Laboratory data

## BaSb2Se4 (P21/c, 56 atoms per cell, diffraction)
Lab-measured results
volume of the unit cell: 1641 Å³

## Cs2PtCl6 (Fm-3m, 36 atoms per cell, diffraction)
Lab-measured results
volume of the unit cell: 1057 Å³

## Ti3SiC2 (P63/mmc, 12 atoms per cell, diffraction)
Lab-measured results
volume of the unit cell: 142.7 Å³

## Ti4Ni2O (Fd-3m, 112 atoms per cell, diffraction)
Lab-measured results
volume of the unit cell: 1454 Å³